Simulation summary

Q: What does optB86b-vdW give for CaY2S2F4 in I4mm?
A: The net magnetization is 0.00 μB per atom.

Q: What does r2SCAN+rVV10 give for Na3Au3Sb2 in R-3m?
A: The net magnetization is 0.00 μB per atom.

Q: What does r2SCAN give for KCdScTe3 in #65?
A: The net magnetization is 0.00 μB per atom.

Q: What does r2SCAN give for Ba3Si4B4O17 in #1?
A: The net magnetization is 0.00 μB per atom.

Q: What does r2SCAN give for Ag5SbS4 in #36?
A: The net magnetization is 0.00 μB per atom.

Measurements on FeBr2 (P-3m1) find a saturation moment per atom of 1.416 μB (in a saturating field, 4.2 K, magnetization above the metamagnetic transition at 3.15 T).
Task: estimate the r2SCAN+rVV10 result for CdI2-type FeBr2 in P-3m1.
Answer: net magnetization 0.00 μB per atom

Q: What does PBEsol give for VRuAs in #216?
A: The net magnetization is 0.00 μB per atom.

Task: estimate the r2SCAN result for GdHg3In4 in #139.
Answer: net magnetization 0.00 μB per atom

Q: What does r2SCANh give for CuNbO3 in #12?
A: The net magnetization is 0.00 μB per atom.

Q: What does PBE give for FeMoO4Cl in P4/nmm?
A: The net magnetization is 0.00 μB per atom.

Q: What does r2SCAN+rVV10 give for ZnSn2Cl6 in #14?
A: The net magnetization is 0.00 μB per atom.

Q: What does r2SCAN give for LaGeH in #63?
A: The net magnetization is 0.00 μB per atom.